| crystal | space group | system | functional | result | experiment |
|---|---|---|---|---|---|
| MoCa2N3 | P-1 | - | DFT (r2SCAN) | electron effective mass m* along a direction tilted 26° from the reciprocal axis b* 0.86 m_e; effective electron mass at 13° to the [1−11] direction 1.0 m_e; effective electron mass at 20° to the [11−1] direction 1.4 m_e | - |
| TbNiIn | P-62m | - | DFT (r2SCAN) | formation energy per atom -0.6 eV per atom | - |
| Sn3S5Te | P3m1 | - | r2SCAN+rVV10 | formation energy per atom -0.5 eV per atom | - |
| Al4Co5Nb | P4/mmm | - | DFT (r2SCAN) | volume per atom 12 A^3/atom | - |
| CdTe | - | V(Te)–In(Cd) | hybrid DFT (HSE06) | metastable triple donor level (+2/+3) above E_v 0.46 eV; metastable triple donor level (+2/+3) below E_c 1.05 eV; metastable double donor level (+1/+2) above E_v 0.26 eV; metastable double donor level (+1/+2) below E_c 1.26 eV; metastable acceptor ionization energy (−1/0) 1.17 eV; metastable acceptor level (−1/0) below E_c 0.35 eV | - |
| In2ZnRh4Ni | P4/mmm | - | DFT (r2SCAN) | Fermi-level density of states 0.40 per eV per atom | - |
| IrCaAs | P213 | - | r2SCAN+rVV10 | total magnetic moment per atom 0.0 Bohr magnetons per atom | - |
| sulvanite-type Cu3VTe4 | P-43m | - | DFT (PBEsol) | formation energy per atom -0.2 eV per atom | - |
| TlBa2SbO6 | Fm-3m | -1.5% (001) biaxial strain | TASK | computed band gap E_g 1.0 eV | - |
| Pb3O2Br2 | Pnma | - | r2SCAN and r2SCAN+rVV10 | static k value 18 | - |
| WMn2Se4 | P1 | - | DFT (r2SCAN) | logarithmic derivative of the magnetic moment with respect to volume 0.69; bulk modulus (K) 34.1 GPa | - |
| MnFe2Pt2Pd5 | P4mm | - | DFT (PBEsol) | mass density 12.82 g cm⁻³; mean NN distance 2.648 Å; lattice parameter a 2.740 Å; cell length c 18.78 Å; mean distance between the palladium site and the 12 closest atoms 2.713 Å | - |
| Zn5PtCa2 | Cmcm | - | DFT (r2SCAN) | abs. cross section per particle volume (small sphere in water, 400–700 nm) 20 μm²/μm³; abs. cross section per particle volume (small sphere in water, 700–1350 nm) 3.5 μm²/μm³ | - |
| La5Ba2As3S4 | I4/mmm | - | DFT (r2SCAN) | formation energy per atom -2.2 eV per atom | - |
| Sb4P6Se18 | P21/c | H(i) | r2SCAN+rVV10 with HSE06 band edges | transition level (−1/+1) above E_v 1.26 eV; transition level (−1/+1) below E_c 0.81 eV | - |
| MoLiP2O7 | P21 | - | r2SCAN+U and HSE06 | elastic stiffness constant C11 114 GPa; elastic stiffness constant C12 50.8 GPa; elastic stiffness constant C13 53.5 GPa; elastic stiffness constant C22 120 GPa; elastic stiffness constant C23 59.6 GPa; elastic stiffness constant C33 120 GPa | - |
| C7H2Cl3N | P21/c | - | r2SCAN+rVV10 shifted to the HSE06 gap | long-wavelength index of refraction 1.85; ε_∞ 3.42; n(589 nm) 1.91; long-wavelength Δn 0.553; birefringence (λ = 589 nm) 0.632; constringence 18 | - |
| NaO2Cl | C2/c | - | DFT (PBEsol) | volume per atom 15 A^3/atom | - |
| ZnIr | C2/m | - | DFT (r2SCAN) | PDOS(E_F) of iridium 5d orbitals per eV per atom of Ir 0.34; PDOS(E_F) of zinc 3d orbitals per eV per atom of Zn 0.010 | - |
| WBaNa2F8 | P-1 | - | r2SCAN+U | total magnetic moment per atom 0.0 Bohr magnetons per atom | - |
| rock salt SrTe(110) surface | - | top layer half a plane of SrTe, then SrTe, from the bulk band edges | r2SCAN+rVV10 | surface electron affinity (EA) 2.6 eV | SrTe (Fm-3m): surface electron affinity 2.4 eV (temperature dependence of conductivity and thermionic emission) |
| BiSnInAu2Sb | P-4m2 | - | DFT (r2SCAN) | lattice parameter a 4.811 Å; cell length c 6.777 Å; mass density 10.14 g cm⁻³; mean NN distance 2.914 Å; average distance between Sn and its 4 nearest neighbours 2.850 Å; average distance between Bi and its 4 nearest neighbours 3.041 Å | - |
| ZnAg2Y | Cmcm | - | DFT (r2SCAN) | shear modulus μ 19.6 GPa; elastic modulus (E) 54.3 GPa; Poisson ratio (ν) 0.38; mass density 7.58 g cm⁻³; bulk modulus (K) 72.3 GPa; universal anisotropy factor A_U 0.82 | - |
| Al6AsP3Sb2 | P1 | - | DFT (r2SCAN) | mass density 3.363 g cm⁻³; mean NN distance 2.428 Å; lattice parameter a 7.024 Å; b lattice parameter 7.024 Å; cell length c 7.026 Å; mean distance between the aluminum site and the 4 closest atoms 2.489 Å | - |